Computed values

## orthorhombic Ag₂SiO₃ [P2₁2₁2₁], carbon substituting for oxygen (CO), lattice site 4a (0.2 0.65 0.71), host decomposition products as atomic reservoirs
r2SCAN with HSE06 band edges results
formation energy in the 0 charge state with the Fermi level at the valence band maximum: 9.46 eV
formation energy in the -1 charge state with the Fermi level at the valence band maximum: 11.12 eV
formation energy in the -2 charge state with the Fermi level at the valence band maximum: 13.45 eV

## hexagonal LaTa₇O₁₉ [P-6c2], n-type carriers
r2SCAN + SOC results
thermopower at 300 K for a doping level of 1e+18 cm⁻³: -597 uV/K
thermopower at 300 K for a doping level of 1e+19 cm⁻³: -400 uV/K
thermopower at 300 K for a doping level of 1e+20 cm⁻³: -211 uV/K
thermopower at 300 K for a doping level of 1e+21 cm⁻³: -53 uV/K

## tetragonal PrCu₂Sn₂ (100) [P4/nmm], thickness t = 4.4 Å
GGA-PBEsol results
net magnetic moment μ: 0.4 μB per atom

## orthorhombic Cu₈SiSe₆ [Pmn2₁], aluminum substituting for silicon (AlSi)
HSE results
remark: By its imaginary polar vibration the perfect crystal would distort at 0 K, and these numbers are for the undistorted form
trap level Et − Ev (-/0): 0.03 eV
trap depth Ec − Et (-/0): 1.26 eV

## Sb3AlP3As [Amm2]
PET-MAD-S 1.6 (machine-learned potential) results
remark: doubtful: it relaxed to a cell whose proportions differ from the given one's by over 8%
Debye temperature (elastic): 201.8 K

## Gd2ZnTiO6 [P21/c]
r²SCAN results
Pugh's ratio B/G: 2.38
longitudinal wave speed cL: 6.18 km s⁻¹
shear sound velocity: 3.21 km s⁻¹
mean sound velocity vm: 3.59 km s⁻¹
θ_Debye: 471 K
minimum lattice thermal conductivity: 1.4 W/mK

## Ca2Si5N8 [Cc], electrons
r2SCAN + SOC results
thermopower at 600 K for a doping level of 1e+18 cm⁻³: -514 uV/K
thermopower at 600 K for a doping level of 1e+19 cm⁻³: -318 uV/K
thermopower at 600 K for a doping level of 1e+20 cm⁻³: -140 uV/K
thermopower at 600 K for a doping level of 1e+21 cm⁻³: -32 uV/K

## tetragonal Ba₁₅Sr₄Ca [P4/mmm]
r²SCAN results
cohesive energy per atom: 1.98 eV atom⁻¹
density ρ: 3.29 g/cm3

## rhombohedral CaCu₃Se₃ [R-3], lead substituting for calcium (PbCa), 1 out of 4
LDA results
remark: doubtful: it includes the strain energy of another functional's geometry
substitution energy E_sub: 3.4 eV

## cubic Zn₂Ge [Fm-3m]
r²SCAN results
minimum zinc–germanium bond distance d_min: 2.58 angstrom

## ScCuGe [P63mc]
r²SCAN results
elastic constant C11: 224 GPa
elastic constant C12: 85.5 GPa
elastic constant C13: 54.2 GPa
elastic constant C33: 181 GPa
elastic constant C44: 84.0 GPa

## tetragonal Ca₂Ni₄ZnGe₃ [P-4m2]
r²SCAN results
Zn NQCC (absolute value): 6.60 MHz
highest Zn NQR frequency: 1.98 MHz

## tetragonal HfNbAu [P4/nmm]
r²SCAN results
bare conduction-electron plasma energy Ep: 4.69 eV
minimum unscreened ħω_p over polarizations: 3.71 eV
lowest-energy plasmon: 12.21 eV
solar absorptance of an opaque sample: 45 %
daylight transmittance of a 10 nm film: 22 %
width of the photon-energy range with hyperbolic dispersion: 0.00 eV

## orthorhombic Sr₃LaMnCrO₈ [Amm2], at a temperature of 600 K
r2SCAN+U results
phonon thermal conductivity in the a direction inside one 100 nm grain: 2.6 W/mK
lattice contribution to the thermal conductivity along b within one grain of size 100 nm: 2.6 W/mK
lattice thermal conductivity κL of an individual 100 nm crystallite along the c axis: 2.1 W/mK

## rhombohedral Rb₃Sc₃ZrSe₈ [R-3m]
HSE results
calculated band-gap energy: 1.9 eV

## hexagonal Dy₃WO₆(BO₃) [P6₃]
r²SCAN results
root-mean-square displacement of Dy along one axis at 0 K: 0.031 angstrom
root-mean-square displacement of W along one axis at 0 K: 0.026 angstrom
root-mean-square displacement of B along one axis at 0 K: 0.051 angstrom
root-mean-square displacement of O along one axis at 0 K: 0.055 angstrom

## hexagonal Zr₃NiRhPdAl₃ [P-6]
r²SCAN results
electrical resistivity along the a axis at 300 K: 200 uOhm cm
ρc(300 K): 17 uOhm cm

## MgCN2 [P63/mmc], holes
HSE06 + SOC results
thermopower at 600 K for a doping level of 1e+18 cm⁻³: 736 uV/K
thermopower at 600 K for a doping level of 1e+19 cm⁻³: 538 uV/K
thermopower at 600 K for a doping level of 1e+20 cm⁻³: 342 uV/K
thermopower at 600 K for a doping level of 1e+21 cm⁻³: 159 uV/K

## cubic RhIr₇ [Fm-3m]
r²SCAN results
elastic constant C11: 608 GPa
elastic constant C12: 246 GPa
elastic constant C44: 268 GPa

## monoclinic BaPt₄P₆ [C2/c]
r²SCAN results
electron effective mass mn* (density of states): 0.53 m₀
effective density of states at the conduction band edge at 300 K: 9.7e+18 cm^-3
energy of the next conduction band above the lowest one: 0.77 eV
effective mass of a hole (m*h): 0.52 m₀
effective hole mass for density of states calculations: 1.3 m₀
effective density of states in the valence band at 300 K: 3.8e+19 cm^-3

## MoS₂(0001) [P6₃/mmc] grown on Al₂O₃(0001) [R-3c]
r2SCAN+rVV10 results
ideal work of separation: 0.47 J/m^2
shortest interatomic distance across the interface: 2.79 angstrom
interface dipole potential: -0.60 eV

## triclinic V₉Te₈ [P1]
r2SCAN+rVV10 results
cell volume per atom: 23 Å³/atom

## amorphous SiO₂/AlBe interface
r2SCAN with HSE06 band edges results
remark: a learned potential made the glass; doubtful
barrier height ΦBp: 5.376 eV

## SrV3O7 [Pnma], O 1s core level, reference: IrO2, in space group 136
r²SCAN results
initial-state contribution to the binding energy shift: -1.01 eV

## In(101) on Hf-ended SrHfO3(101) (orthorhombic perovskite structure)
r2SCAN+rVV10 results
remark: this method failed a lab check: a work of adhesion's change between two substrates
ideal work of separation: 0.75 J/m^2
metal–substrate work of adhesion Wa (not exceeding 2σ_metal): 0.75 J/m^2
equilibrium contact angle: 63 degrees

## rhombohedral SrAuAl₄Ge₂ (0001) [R-3m], terminated by a half layer of Sr, with Ge beneath
r²SCAN results
outward relaxation of surface Sr atoms relative to the slab center: -0.33 angstrom

## orthorhombic Mg₂VB₅ (130) [Cmcm]
r²SCAN results
work function Φ: 4.6 eV

## La₀.₅Y₀.₅Sc₀.₇₅In₀.₂₅O₃/LaInO₃ heterojunction, (001) orientation, at the in-plane lattice constant of La₀.₅Y₀.₅Sc₀.₇₅In₀.₂₅O₃
a dielectric-dependent hybrid + SOC results
remark: this method failed a lab check: barrier for electrons
conduction-band edge of LaInO₃ above that of La₀.₅Y₀.₅Sc₀.₇₅In₀.₂₅O₃: -1.334 eV

## NiAs-type AlAs [P6₃/mmc]
r2SCAN-L results
cell volume per atom: 18 Å³/atom
measured: AlAs (F-43m): volume 22.67 Å³/atom (diffraction)

## triclinic AgCuPdO₂ [P1]
r²SCAN results
net magnetic moment μ: 0.0 μB per atom

## cubic NiZrF₆ [Fm-3m]
r2SCAN+U results
density ρ: 3.41 g/cm3

## orthorhombic Zr₂S [Pnnm], at a temperature of 300 K
r²SCAN results
cubic-to-harmonic force ratio in percent at classical thermal displacements: 14
percent of heat-carrying phonon scattering due to four-phonon processes: 2
percentage contribution of tunneling to thermal conductivity: 4